First-principles data

crystal; space group; case; method; remark; result; expt.
film of monoclinic Ni₃Sn₄(100) on cubic Ir(100); -; -; r²SCAN+rVV10; -; "interfacial work of separation 3.83 J/m²; shortest nearest-neighbour distance across the interface 2.59 Å; ΔΦ (Ni₃Sn₄ relative to Ir) -1.35 eV"; -
InBN2; P-6m2; -; HSE06 hybrid DFT; -; calculated energy gap 0.00 eV; -
hexagonal MgCu₂In; P6₃/mmc; -; r2SCAN meta-GGA; -; "magnitude of the Cu quadrupole coupling constant 10.3 MHz; highest nuclear quadrupole resonance frequency of copper 5.15 MHz; electric field gradient Vzz at In 20.9 ×10²¹ V/m²; asymmetry parameter of the electric field gradient at In 0.00; magnitude of the In quadrupole coupling constant 391 MHz; highest nuclear quadrupole resonance frequency of indium 65.2 MHz"; -
Co2ScO6; P-31m; -; PET-OMat-S (machine-learned potential); -; "Voigt–Reuss–Hill shear modulus 72.04 GPa; VRH-averaged elastic modulus E 188.2 GPa; stiffness matrix element C11 267.4 GPa; stiffness matrix element C12 126.2 GPa; stiffness matrix element C13 119.6 GPa; stiffness matrix element C33 206.6 GPa"; -
orthorhombic TiRhPdPt; Pmmm; -; r2SCAN meta-GGA; metallic, and in good metals electrons carry most of the heat; "ratio of bulk modulus to shear modulus 2.10; vl 5.48 km s⁻¹; vt 2.96 km s⁻¹; average sound velocity 3.30 km s⁻¹; Debye temperature TD 403 K; minimum lattice thermal conductivity κ_min 1.1 W/(m K)"; -
rhombohedral CsRbCl; R3m; -; vdW-DF3-opt2; -; E_f -1.37 eV per atom; -
PdPtAu4; Amm2; -; r2SCAN meta-GGA; -; "lightness (L*) 81; color coordinate a* 1; b* value 7; C* (CIELAB color) 7"; -
monoclinic MnZrSe₃; P2₁/m; at 300 K; r²SCAN+rVV10; -; "a-axis κph within one 100 nm crystallite 0.85 W/(m K); lattice thermal conductivity along the b axis within a single 100 nm grain 2.1 W/(m K); c-axis lattice thermal conductivity of a single 100 nm grain 1.1 W/(m K)"; -
monoclinic Ag₅BiSe₆; C2/m; -; r2SCAN meta-GGA; -; "daylight transmittance of a 10 nm film 53 %; width of the hyperbolic region 0.00 eV; mean imaginary dielectric constant ε₂ due to interband transitions at wavelengths of 800 to 2500 nm 29"; -
Cs2GeBr2Cl4; I4/mmm; -; r²SCAN+rVV10; -; "average partial charge on cesium by Bader partitioning 0.87 e; average partial charge on germanium by Bader partitioning 1.78 e; average partial charge on bromine by Bader partitioning -0.53 e; average partial charge on chlorine by Bader partitioning -0.62 e"; -
orthorhombic V₅FeRu₆; Cmmm; Mössbauer hyperfine parameters of 99Ru; r2SCAN meta-GGA; -; average Mössbauer isomer shift (IS) referenced to ruthenium metal 0.04 mm/s; -
triclinic C₁₄H₁₈N₂O₄S; P-1; -; r²SCAN+rVV10 shifted to the HSE06 gap; -; "photon energy hν at the 1 per micron onset of direct absorption 4.05 eV; calculated absorption onset relative to the band gap 0.06 eV; photon energy hν at the 10 per micron onset of direct absorption 4.12 eV; α at 589 nm (direct transitions only) 0.00 per μm; ideal solar cell efficiency for a 0.5 μm thick absorber with direct absorption only 0.0 %"; -
tetragonal Ti₅Ir₃; P4/mmm; substitutional Mg impurity at the Ti site (site 3 of 3), 1 in 20; OFR2; -; density of states within about 0.4 eV of the Fermi energy 0.764 states/eV per atom; -
trigonal Mg₂Al₂Te₂S₃; P-3m1; -; HSE06 hybrid DFT; -; calculated energy gap 2.97 eV; -
tetragonal NaInTe₂; I-42d; -; r²SCAN+rVV10; -; "maximum thickness-mode coupling k_t² for longitudinal bulk acoustic waves 1.7 %; e33,max 0.21 C/m2; largest thin-film transverse piezoelectric coefficient e31,f 0.44 C/m2; maximum energy harvesting figure of merit e31,f²/ε 2.4 GPa; dh 0.0 pC/N"; -
cubic SiC₂N₄; Pn-3m; -; HSE06 hybrid DFT; -; E_f -0.18 eV per atom; -
orthorhombic Ti₃CN₂; Immm; -; r2SCAN meta-GGA; -; E_f -1.66 eV per atom; -
monoclinic La₂B₅; C2/c; -; r2SCAN meta-GGA; -; "nearest-neighbour spacing d(B–B) 1.58 Å; shortest La–B bond length 2.76 Å"; -
RuIr2B2; P63/mmc; (0001) surface; r2SCAN meta-GGA; -; WF 5.01 eV; -
Ba3In2BiSb3; Cm; -; DFT (PBEsol); -; E_f -0.73 eV per atom; -
K2CrZr2S6; C2/m; -; HSE06 hybrid DFT; -; calculated energy gap 0.00 eV; -
orthorhombic MgAg₄Al; Amm2; -; r2SCAN meta-GGA; -; "imaginary dielectric function ε2 (interband only) at 0.5 eV 70; imaginary dielectric function ε2 (interband only) at 0.75 eV 23; imaginary dielectric function ε2 (interband only) at 1 eV 13; imaginary dielectric function ε2 (interband only) at 1.25 eV 10; imaginary dielectric function ε2 (interband only) at 1.5 eV 8.6; imaginary dielectric function ε2 (interband only) at 2 eV 11"; -
tetragonal FeIr₆Ga; P4/mmm; -; r2SCAN meta-GGA; -; "spontaneous magnetization 0.37 T; spin polarization ratio at the Fermi level 1 %"; -
tetragonal Nb₂WMn; P4/mmm; -; r2SCAN meta-GGA; -; "Nb 4d partial density of states at the Fermi level per eV per Nb atom 0.50; W 5d partial density of states at the Fermi level per eV per W atom 0.36; Mn 3d partial density of states at the Fermi level per eV per Mn atom 0.67"; -
monoclinic Ir₂SnP; P2₁/c; Mössbauer hyperfine parameters of 119Sn; r2SCAN meta-GGA; -; "isomeric shift of Sn referred to CaSnO₃ or SnO₂ 1.61 mm/s; Sn quadrupole splitting -1.33 mm/s; electric field gradient Vzz at Sn 15.9 ×10²¹ V/m²; asymmetry parameter of the electric field gradient at Sn 0.15"; -
monoclinic Pb₂Ti₃O₈; C2/m; (100) surface, Pb-terminated, with O beneath, from the bulk band edges; HSE06 hybrid DFT; -; surface EA 2.17 eV; -
tetragonal WVPd₄; P4/mmm; -; PET-OMAD-S (machine-learned potential); -; lowest zone-center optical phonon frequency (negative if imaginary) 64.32 cm^-1; -
tetragonal TlMnBrCl₂; P4/mmm; -; HSE06 hybrid DFT; -; "calculated minimum vertical gap between the valence and conduction bands 4.67 eV; calculated electronic band gap Eg with SOC included 4.24 eV"; -
orthorhombic Na₂HgPb; Cmcm; -; r2SCAN meta-GGA; -; "electric field gradient Vzz at Na -0.57 ×10²¹ V/m²; asymmetry parameter of the electric field gradient at Na 0.64; magnitude of the Na quadrupole coupling constant 1.44 MHz; highest nuclear quadrupole resonance frequency of sodium 0.769 MHz; electric field gradient Vzz at Pb -32.5 ×10²¹ V/m²; asymmetry parameter of the electric field gradient at Pb 0.39"; -
film of cubic ScPt(110) on tetragonal NbAs(103); -; -; r²SCAN+rVV10; -; "interfacial work of separation 2.25 J/m²; shortest nearest-neighbour distance across the interface 2.49 Å; ΔΦ (ScPt relative to NbAs) -1.22 eV"; -
NaCl-type strontium oxide; -; -; r²SCAN+rVV10; -; "density ρ 5.032 g/cm3; average nearest-neighbor distance 2.576 Å; length of lattice vector a 5.152 Å; average Sr-site bond length (3 nearest neighbors) 2.576 Å"; density = 5.04 g/cm³, a = 5.16 Å (powder, X-ray diffraction)
trigonal RbNaTeBr₆; P312; (11-20) surface, 11.0 Å film; rMS-RPBEl; -; surface ionisation energy 5.91 eV; -